Compound & Symmetry & System & Theory & Result & expt. \\
\hline
KNaLaTaO5 & P4/nmm, No. 129 & - & r2SCAN & calculated least direct gap 4.20 eV & - \\
Cu4O3 & I41/amd & - & r2SCAN & calculated least direct gap 0.71 eV & Cu4O3 (paramelaconite, I41/amd): smallest direct gap = 1.37 eV (film, 300 K, UV-Vis-NIR transmission and reflectance) \\
Rb5KO3 & Amm2 & - & HSE06 & calculated least direct gap 3.03 eV & - \\
hexagonal La2O2S & P-3m1, No. 164 & non-spin-polarized & r2SCAN & calculated least direct gap 3.57 eV & - \\
CuIn2Br3 & Cmcm, No. 63 & - & HSE06 & calculated least direct gap 2.04 eV & - \\
NaCaVO4 & Cmcm, No. 63 & - & r2SCAN & calculated least direct gap 4.11 eV & - \\
HgCdI4 & P-4m2 & - & HSE06 & calculated least direct gap 2.40 eV; calculated band gap with spin-orbit coupling 2.06 eV & - \\
LiCuS & P-43m, No. 215 & - & HSE06 & calculated least direct gap 2.52 eV; density 3.90 g/cm³; energy above competing phases 19 meV/atom & - \\
Li2ZnMo2N4 & P31m & - & HSE06 & calculated least direct gap 0.78 eV & - \\
Ni(OH)2 & P-3m1 & - & HSE06 & calculated least direct gap 4.88 eV & optical gap = 3.7 eV (approximate, p-type, discharged electrode material, optical absorption) \\
BeGaAsTe & P3m1, No. 156 & - & HSE06 & calculated least direct gap 1.54 eV & - \\
IrTe6I3 & R-3c, No. 167 & - & HSE06 & calculated least direct gap 1.31 eV & - \\